When La2MnO2Se2 (Cmc21, orthorhombic) is calculated with r2SCAN and HSE06, the electronic permittivity is 5.85, the ionic permittivity is 15.4, the refractive index is 2.42, the birefringence is 0.091, the reflectance below the gap is 0.172 and the electronic polarisability is 21.5 Å³ per formula unit. When K5Na(S2O6)2Cl2 (P4/mnc, tetragonal) is calculated with HSE06 hybrid DFT, the electronic permittivity is 2.30, the refractive index is 1.52, the birefringence is 0.016, the reflectance below the gap is 0.042 and the electronic polarisability is 30.2 Å³ per formula unit. We ran HSE06 hybrid DFT on BaTa2N4 (Cc, monoclinic) and found that its electronic permittivity is 4.92, its refractive index is 2.22, its birefringence is 0.139, its reflectance below the gap is 0.143 and its electronic polarisability is 18.3 Å³ per formula unit. We ran HSE06 hybrid DFT on Mn3Ga2O8 (C2/m, monoclinic) and found that its electronic permittivity is 4.64, its refractive index is 2.15, its birefringence is 0.215, its reflectance below the gap is 0.134 and its electronic polarisability is 18.5 Å³ per formula unit. When ScAlF6 (Fm-3m) is calculated with HSE06 hybrid DFT, the electronic permittivity is 1.93, the refractive index is 1.39, the birefringence is 0.000, the reflectance below the gap is 0.027 and the electronic polarisability is 6.28 Å³ per formula unit. As measured, CaO2 (tetragonal, I4/mmm) has a refractive index of 1.895 (at 589 nm). When CaO2 (C2/c, monoclinic) is calculated with HSE06 hybrid DFT, the electronic permittivity is 2.97, the refractive index is 1.72, the birefringence is 0.165, the reflectance below the gap is 0.071 and the electronic polarisability is 3.59 Å³ per formula unit. We ran HSE06 hybrid DFT on Na5TbMo4O16 (I41/a, tetragonal) and found that its electronic permittivity is 3.02, its refractive index is 1.74, its birefringence is 0.015, its reflectance below the gap is 0.073 and its electronic polarisability is 35.3 Å³ per formula unit. When InVO4 (Cmcm) is calculated with r2SCAN meta-GGA, the electronic permittivity is 3.86, the ionic permittivity is 5.03, the refractive index is 1.97, the birefringence is 0.074, the reflectance below the gap is 0.106 and the electronic polarisability is 9.48 Å³ per formula unit. We ran r2SCAN meta-GGA on Bi2O2(TeO3) (C2/c, monoclinic) and found that its electronic permittivity is 5.22. In experiments on BaSe (Fm-3m), the electronic permittivity is 4.9 (rock-salt). We ran r2SCAN+D3 on rock-salt BaSe (Fm-3m) and found that its electronic permittivity is 4.79. When KAg2TaSe4 (Ama2, orthorhombic) is calculated with HSE06 hybrid DFT, the electronic permittivity is 4.79, the refractive index is 2.19, the birefringence is 0.109, the reflectance below the gap is 0.139 and the electronic polarisability is 31.1 Å³ per formula unit. We ran HSE06 hybrid DFT on La3Mo4O16F (P-1, triclinic) and found that its electronic permittivity is 3.48, its refractive index is 1.86, its birefringence is 0.083, its reflectance below the gap is 0.091 and its electronic polarisability is 40.1 Å³ per formula unit. When Ga2Te2Se (Cc, monoclinic) is calculated with r2SCAN and r2SCAN+rVV10, the electronic permittivity is 8.64, the ionic permittivity is 3.29, the refractive index is 2.94, the birefringence is 0.154, the reflectance below the gap is 0.242 and the electronic polarisability is 25.2 Å³ per formula unit. When SrAl2Si2O8 (C2/c) is measured, the refractive index is 1.5871 (at 589 nm, greatest principal value, immersion). We ran r2SCAN meta-GGA on Sr-celsian (SrAl2Si2O8) (C2/c, monoclinic) and found that its electronic permittivity is 2.51, its ionic permittivity is 4.75, its refractive index is 1.58, its birefringence is 0.011, its reflectance below the gap is 0.051 and its electronic polarisability is 14.0 Å³ per formula unit. We ran HSE06 hybrid DFT on CsSbClF3 (I-42m, tetragonal) and found that its electronic permittivity is 2.66, its refractive index is 1.63, its birefringence is 0.175, its reflectance below the gap is 0.058 and its electronic polarisability is 12.2 Å³ per formula unit. We ran HSE06 hybrid DFT on Dy2V2O7 (Fd-3m) and found that its electronic permittivity is 5.53, its refractive index is 2.35, its birefringence is 0.000, its reflectance below the gap is 0.163 and its electronic polarisability is 17.9 Å³ per formula unit. As measured, Ni2SiO4 (orthorhombic, Pnma) has a refractive index of 1.987 (at 589 nm, middle principal value). When Ni2SiO4 spinel is calculated with PBEsol+U, the electronic permittivity is 4.22, the ionic permittivity is 4.53, the refractive index is 2.05, the birefringence is 0.000, the reflectance below the gap is 0.119 and the electronic polarisability is 8.09 Å³ per formula unit. When CdIn2Se4 (I-42m) is calculated with HSE06 hybrid DFT, the electronic permittivity is 6.49, the refractive index is 2.55, the birefringence is 0.042, the reflectance below the gap is 0.190 and the electronic polarisability is 30.7 Å³ per formula unit. When SrFeTi(PO4)3 (R3c) is calculated with r2SCAN+U and HSE06 (remark: has imaginary modes), the electronic permittivity is 3.16, the ionic permittivity is 9.71, the refractive index is 1.78, the birefringence is 0.030, the reflectance below the gap is 0.078 and the electronic polarisability is 23.6 Å³ per formula unit. We ran HSE06 hybrid DFT on Sc2O2Se (P63/mmc, hexagonal) and found that its electronic permittivity is 5.91, its refractive index is 2.43, its birefringence is 0.000, its reflectance below the gap is 0.174 and its electronic polarisability is 10.6 Å³ per formula unit. We ran HSEsol on CsErSiS4 (P212121, orthorhombic) and found that its electronic permittivity is 4.25, its lowest optical vibration at Γ is 20 cm⁻¹ and its highest vibration at Γ, with the longitudinal shift is 600 cm⁻¹. When BaV4O8 (C2/m, monoclinic) is calculated with r2SCAN+U and HSE06 (remark: has imaginary modes), the electronic permittivity is 4.28, the refractive index is 2.07, the birefringence is 0.633, the reflectance below the gap is 0.121, the electronic polarisability is 23.6 Å³ per formula unit and the highest polar longitudinal frequency is 746 cm-1. When MgAl2Cl8 (C2/c, monoclinic) is calculated with HSE06 hybrid DFT, the electronic permittivity is 2.59, the refractive index is 1.61, the birefringence is 0.043, the reflectance below the gap is 0.054 and the electronic polarisability is 23.0 Å³ per formula unit. When Al4CON2 (I-42m, tetragonal) is calculated with r2SCAN meta-GGA, the electronic permittivity is 4.62, the ionic permittivity is 4.56, the refractive index is 2.15, the birefringence is 0.014, the reflectance below the gap is 0.133 and the electronic polarisability is 11.3 Å³ per formula unit. When Al3CrS6 (R3, rhombohedral) is calculated with r2SCAN and HSE06, the electronic permittivity is 6.55, the ionic permittivity is 6.75, the refractive index is 2.56, the birefringence is 0.149, the reflectance below the gap is 0.192 and the electronic polarisability is 27.4 Å³ per formula unit. When Sr2ZnTeO6 (C2/m, monoclinic) is calculated with r2SCAN meta-GGA, the electronic permittivity is 3.92, the ionic permittivity is 12.9, the refractive index is 1.98, the birefringence is 0.013, the reflectance below the gap is 0.108 and the electronic polarisability is 14.8 Å³ per formula unit. When TlSbP2Se6 (P21, monoclinic) is calculated with r2SCAN and r2SCAN+rVV10, the electronic permittivity is 8.57, the ionic permittivity is 11.0, the refractive index is 2.93, the birefringence is 0.198, the reflectance below the gap is 0.241 and the electronic polarisability is 46.2 Å³ per formula unit. When Cu2MgSiSe3S (Cm, monoclinic) is calculated with r2SCAN meta-GGA, the electronic permittivity is 6.88, the ionic permittivity is 2.14, the refractive index is 2.62, the birefringence is 0.134, the reflectance below the gap is 0.201 and the electronic polarisability is 26.6 Å³ per formula unit. We ran HSE06 hybrid DFT on CuC6N2H4SCl (Ima2) and found that its electronic permittivity is 3.85, its refractive index is 1.96, its birefringence is 0.478, its reflectance below the gap is 0.106 and its electronic polarisability is 20.3 Å³ per formula unit. When huntite-type YSc3(BO3)4 is calculated with r2SCAN meta-GGA, the electronic permittivity is 3.44, the ionic permittivity is 8.92, the refractive index is 1.85, the birefringence is 0.080, the reflectance below the gap is 0.090 and the electronic polarisability is 23.1 Å³ per formula unit. When BaSnS3 (Pnma, orthorhombic) is calculated with r2SCAN and r2SCAN+rVV10, the electronic permittivity is 6.81, the ionic permittivity is 8.85, the refractive index is 2.61, the birefringence is 0.201, the reflectance below the gap is 0.199 and the electronic polarisability is 19.2 Å³ per formula unit. When AgGaSnS4 (I-4) is calculated with HSE06 hybrid DFT, the electronic permittivity is 5.67, the refractive index is 2.38, the birefringence is 0.007, the reflectance below the gap is 0.167 and the electronic polarisability is 24.0 Å³ per formula unit.